Tables give the first ionization potential of silicon (Si) as 8.15 eV.

The measured first ionization potential of xenon (Xe) is 12.13 eV.

The measured first ionization potential of erbium (Er) is 6.11 eV.

The element gallium (Ga) has a first ionization potential of 6.00 eV.

The element magnesium (Mg) has a first ionization potential of 7.65 eV.

Fluorine (F)'s first ionization potential is 17.42 eV.

The first ionization potential of the neptunium (Np) atom is 6.27 eV.

In the gas phase, tin (Sn) has a first ionization potential of 7.34 eV as a free atom.

What is the first ionization potential of sulfur (S)? It is 10.36 eV.

Palladium (Pd)'s first ionization potential is 8.34 eV.